[r2SCAN meta-GGA] Pd2FeV in P4/mmm: imaginary part of the interband dielectric function at 3 eV = 15, imaginary part of the interband dielectric function at 5 eV = 7.1
[r2SCAN meta-GGA] AgGa2SbS2 in Cmc21: calculated VBM–CBM gap = 0.00 eV
[HSE06 + spin-orbit coupling] MgSc2HfO6 in R3, holes (remark: The holes are so heavy that they may hop rather than move in bands, which the calculation assumes): (PF/τ)_max (300 K) = 23 ×10¹⁰ W/(m K² s), (PF/τ)_max (600 K) = 28 ×10¹⁰ W/(m K² s), (PF/τ)_max (900 K) = 26 ×10¹⁰ W/(m K² s)
[r2SCAN meta-GGA] Al2Cu2PdFeHf2 in P-4m2: palladium electric field gradient (Vzz) = -1.01 ×10²¹ V/m², ηQ(Pd) = 0.00, magnitude of CQ(Pd) = 16.1 MHz, highest pure quadrupole resonance frequency of palladium = 4.83 MHz, aluminum electric field gradient (Vzz) = -0.42 ×10²¹ V/m², ηQ(Al) = 0.53
[vdW-DF3-opt2] CuAl2-type NiZr2: speed of sound for longitudinal waves = 4.59 km/s, transverse sound velocity vt = 1.72 km/s, θD = 218 K [measured: longitudinal speed of sound = 4.3 km/s (tetragonal CuAl2-type, 300 K, ultrasonic sound velocity), transverse speed of sound = 1.801 km/s (tetragonal CuAl2-type, 300 K, ultrasonic sound velocity), Debye temperature = 198 K (single crystal, from elastic constants, pulse-echo-overlap elastic constants at 4.2 K)]
[r2SCAN meta-GGA] GaInCu2S4 in I-4: elastic constant C16 = -0.7 GPa
[DFT-LDA] Mn2CaAs2 in P-3m1 (remark: not the ground state): cell volume per atom = 17.6 A^3/atom
[r2SCAN meta-GGA] Pd12La4Si in Im-3m: lanthanum electric field gradient (Vzz) = -4.62 ×10²¹ V/m², ηQ(La) = 0.00, magnitude of CQ(La) = 23.0 MHz, highest pure quadrupole resonance frequency of lanthanum = 4.93 MHz, silicon electric field gradient (Vzz) = 0.00 ×10²¹ V/m²
[r2SCAN+U] Co2TeO3F2 in Pnma, at 600 K: median free path of the heat carriers = 12 nm, median heat-carrier speed = 2.5 km/s, median phonon scattering time for heat-carrying modes = 4.2 ps
[DFT (PBEsol)] Ru3Co2Cu in Amm2: net magnetic moment μ = 0.46 Bohr magnetons per atom
[r2SCAN meta-GGA] CaTi2SnO6 in Amm2: maximum phonon frequency = 903 1/cm, zone-center wavenumber νLO of the highest longitudinal mode = 891 1/cm, centroid of the phonon DOS = 347 1/cm, Debye temperature θD from the average phonon frequency = 666 K, largest phonon DOS gap = 18 1/cm, zero-point energy correction = 64.6 meV atom⁻¹
[r2SCAN+rVV10] I-42d AgAlTe2(101) on R-3m Sb2Te3(0001): interfacial work of separation = 0.218 J m-2, shortest distance across the interface = 2.93 Å, interface dipole potential step ΔV = 0.218 eV
[r2SCAN+rVV10] GaHgSBr in P3m1: hole eff. mass (ab plane) = 0.50 m0, c-axis hole effective mass = 1.3 m0
[r2SCAN+rVV10] BSeF in C2/m: boron electric field gradient (Vzz) = -0.67 ×10²¹ V/m², ηQ(B) = 0.26, magnitude of CQ(B) = 0.658 MHz, highest pure quadrupole resonance frequency of boron = 0.333 MHz, selenium electric field gradient (Vzz) = -13.2 ×10²¹ V/m², ηQ(Se) = 0.75
[r2SCAN meta-GGA] HfSiO4 in I41/amd, P on Si's site next to interstitial H: metastable double donor level (2+/+) above Ev = 4.71 eV, metastable donor level (+/0) above Ev = 2.00 eV, metastable acceptor level (0/-) above Ev = 5.60 eV, metastable double acceptor level (-/2-) above Ev = 4.64 eV, metastable triple acceptor level (2-/3-) above Ev = 6.28 eV
[r2SCAN+U] MoWZn2O6 in P2_1/c: G = 88.1 GPa, Young's modulus (Y) = 232 GPa, transverse contraction ratio = 0.32, ρ = 7.77 g cm⁻³, bulk modulus = 210 GPa, universal anisotropy index A^U = 0.29
[r2SCAN meta-GGA] LaPtSbO6 in P312: highest linear electro-optical (Pockels) coefficient = 1.03 pm/V, max. electro-optic FOM (n³r) = 10.6 pm/V, highest n³r normalized by the relative permittivity in the field direction = 0.77 pm/V
[r2SCAN meta-GGA] PbGd in P4/mmm, (210)-oriented surface: surface energy γ = 0.81 J m-2
[r2SCAN meta-GGA] GaSr3N3 in P6_3/m: bulk elastic modulus = 67 GPa
[HSE06 hybrid DFT] amorphous O0.6Sc0.4, Ga-for-Sc substitution (remark: this method missed its lab check; a learned potential made the glass; only 3 of 6 sites gave a value): 1σ site-to-site variation in the vertical trap level above EV, charge state change -1 to -2 = 0.22 eV
[r2SCAN meta-GGA] Pt4PdLa2Sb3 in P-4m2: Pt 5d PDOS per atom integrated over occupied states = 9.1, centroid of the occupied Pt 5d PDOS (EF = 0) = -3.57 eV, Sb 5s PDOS per atom integrated over occupied states = 1.5, centroid of the occupied Sb 5s PDOS (EF = 0) = -10.40 eV, Sb 5p PDOS per atom integrated over occupied states = 3.4, centroid of the occupied Sb 5p PDOS (EF = 0) = -4.16 eV
[HSE06 hybrid DFT] PtCdCu2O4 in C2/m: calculated VBM–CBM gap = 1.99 eV
[r2SCAN meta-GGA] Ag2Mg10Y in Fmmm: number of interstitial electrons per formula unit = 4.31
[r2SCAN+U] AlFe3O6 in Pna2_1: calculated smallest direct gap = 2.38 eV
[r2SCAN shifted to the HSE06 gap] BaCuAmO5B in P4bm: long-wavelength limit of the optical refractive index n∞ = 2.20, electronic part of the relative permittivity (εel) = 4.83, RI at 589 nm = 2.41, long-wavelength birefringence = 0.397, birefringence value (Δn) at λ = 589 nm = 0.650, energy at which direct absorption first reaches 1 per micrometre = 2.55 eV
[r2SCAN+rVV10] La8P3OSe4 in R-3m: width of the photon-energy range with hyperbolic dispersion = 0.00 eV, ⟨ε2^inter⟩ (800–2500 nm) = 11
[r2SCAN meta-GGA] GaSc4C2As in P-6m2: mean Bader atomic volume of scandium = 10.5 Å³, mean Bader atomic volume of gallium = 30.2 Å³, mean Bader atomic volume of carbon = 17.6 Å³, mean Bader atomic volume of arsenic = 26.6 Å³
[r2SCAN meta-GGA] IrY5Ge2 in Pnma: Ge 4p PDOS per atom integrated over occupied states = 3.3, centroid of the occupied Ge 4p PDOS (EF = 0) = -1.99 eV
[r2SCAN meta-GGA] Ga2CoFe5 in R3m: net magnetic moment μ = 1.75 Bohr magnetons per atom
[r2SCAN meta-GGA] RuLa2Ra4SbO12 in R-3m: absolute local spin moment on Ru including SOC = 1.61 μ_B
[DD-RSH-CAM] tungstenite (WS2) in P6_3/mmc, H-for-S substitution: zero-phonon line for hole capture in charge state -1 = 1.10 eV, E_rel (h⁺ capture at q = -1) = 0.19 eV, mean phonon energy Eph for capture of a hole by the -1 charge state = 78 meV, classical hole capture barrier (q = -1) = 1.07 eV, PL peak position for radiative hole capture by the -1 charge state = 0.90 eV, 300 K emission peak width (FWHM) for capture of a VBM hole by the -1 charge state = 0.30 eV
[r2SCAN shifted to the HSE06 gap] NaGe(CO3)(PO4) in P21/m: long-wavelength limit of the optical refractive index n∞ = 1.58, electronic part of the relative permittivity (εel) = 2.51, RI at 589 nm = 1.59, long-wavelength birefringence = 0.106, birefringence value (Δn) at λ = 589 nm = 0.110, constringence = 71